{"compound": "C11H8Br3O7Re", "space_group": "P-1", "method": "hybrid DFT (HSE06)", "calculated band gap [eV]": 2.67}
{"compound": "TlSc3(BO3)4", "space_group": "R32", "method": "hybrid DFT (HSE06)", "calculated band gap [eV]": 2.82}
{"compound": "Pb2BiTaO6", "space_group": "C2/m", "method": "DFT-PBEsol", "calculated band gap [eV]": 1.62}
{"compound": "Rh3IrAl4", "space_group": "P4/mmm", "method": "DFT-PBEsol", "calculated band gap [eV]": 0.00}
{"compound": "Na3NbOF6", "space_group": "P212121", "method": "hybrid DFT (HSE06)", "calculated band gap [eV]": 7.22}
{"compound": "reidite (zirconium silicate)", "space_group": "I41/a", "system": "at 16 GPa", "measured": "ZrSiO4 (body-centred tetragonal, I41/amd) at ambient pressure: band gap 6.5 eV (approximate experimental value)", "method": "hybrid DFT (HSE06)", "calculated band gap [eV]": 6.31}
{"compound": "Cs2TmLuO4", "space_group": "P-3m1", "method": "hybrid DFT (HSE06)", "remark": "4f levels left out", "calculated band gap [eV]": 4.06}
{"compound": "Ba2Cd3Ag", "space_group": "R-3m", "method": "HSE03+SOC", "calculated band gap [eV]": 0.00}
{"compound": "AgGaTe2", "space_group": "I-42d", "measured": "band gap 1.32 eV (chalcopyrite, direct)", "method": "GLLB-SC", "calculated band gap [eV]": 0.81}
{"compound": "Fe3Ni2", "space_group": "P4/mmm", "system": "+1.6% uniaxial strain along [100]", "method": "hybrid DFT (HSE06)", "calculated band gap [eV]": 0.00}
{"compound": "KTaSi3O9", "space_group": "P-6c2", "method": "hybrid DFT (HSE06)", "calculated band gap [eV]": 6.06}
{"compound": "Ca2PbSnSi2O10", "space_group": "P-1", "method": "hybrid DFT (HSE06)", "calculated band gap [eV]": 4.00}
{"compound": "Y4ZnS3", "space_group": "I4/mmm", "method": "hybrid DFT (HSE06)", "calculated band gap [eV]": 0.00}
{"compound": "ordered Ge0.75Si0.25", "space_group": "P3m1", "method": "DFT (r2SCAN)", "calculated band gap [eV]": 0.32}
{"compound": "ThCuPO", "space_group": "P4/nmm", "method": "hybrid DFT (HSE06)", "calculated band gap [eV]": 0.00}
{"compound": "CsSrCO3F", "space_group": "P-6m2", "system": "-3% biaxial strain in the (11-20) plane", "method": "hybrid DFT (HSE06)", "calculated band gap [eV]": 6.12}
{"compound": "Sr2Ca2Bi2O", "space_group": "I4/mmm", "method": "DD-r2SCANH with spin-orbit coupling", "calculated band gap [eV]": 1.10}
{"compound": "Si2O3(OH)2", "space_group": "C2", "method": "hybrid DFT (HSE06)", "calculated band gap [eV]": 7.58}
{"compound": "La7RhBr12", "space_group": "R-3", "method": "hybrid DFT (HSE06)", "calculated band gap [eV]": 0.00}
{"compound": "iron orthotitanate", "space_group": "P21", "measured": "Fe2TiO4 (Fd-3m): band gap 2.2 eV", "method": "hybrid DFT (HSE06)", "calculated band gap [eV]": 2.27}
{"compound": "Cr3Se4", "space_group": "P-3m1", "method": "hybrid DFT (HSE06)", "calculated band gap [eV]": 0.00}
{"compound": "LiAl2TaW2N6", "space_group": "C2221", "method": "DD-RSH-CAM with spin-orbit coupling", "calculated band gap [eV]": 1.31}
{"compound": "Sc2SiGeO7", "space_group": "Cm", "system": "-2.25% biaxial strain in the (001) plane", "method": "r2SCAN+D3(BJ)-ATM", "calculated band gap [eV]": 5.16}
{"compound": "BaSrSn2N4", "space_group": "P2221", "system": "2 + 2 superlattice", "method": "hybrid DFT (HSE06)", "calculated band gap [eV]": 2.43}
{"compound": "TaAl", "space_group": "I41/amd", "measured": "TaAl (phase not stated): band gap 0 eV (metallic, no gap)", "method": "HSE03", "calculated band gap [eV]": 0.00}
{"compound": "Sr2Ti2SbAsOF2", "space_group": "I4mm", "method": "hybrid DFT (HSE06)", "calculated band gap [eV]": 0.33}
{"compound": "Pb3Sb2Te2S4", "space_group": "R-3m", "method": "hybrid DFT (HSE06)", "calculated band gap [eV]": 0.61}
{"compound": "cubic double perovskite BYNO", "system": "+1% uniaxial strain along [111], other dimensions held", "measured": "unstrained Ba2YNbO6 (Fm-3m): band gap 3.8 eV (powder, diffuse reflectance)", "method": "DFT (LDA)", "calculated band gap [eV]": 2.97}
{"compound": "H2I3", "space_group": "Fdd2", "method": "r2SCAN+rVV10", "calculated band gap [eV]": 0.00}
{"compound": "Tl2TeBr6", "space_group": "P4/mnc", "measured": "optical gap 2.06 eV (optical)", "method": "HSE06+D3", "remark": "D3 may have made this false", "calculated band gap [eV]": 2.60}
{"compound": "ordered Hg0.5Zn0.5Se", "space_group": "I-42d", "method": "DD-r2SCANH with spin-orbit coupling", "calculated band gap [eV]": 0.97}
{"compound": "Ca7SBr12", "space_group": "R-3", "method": "hybrid DFT (HSE06)", "calculated band gap [eV]": 5.48}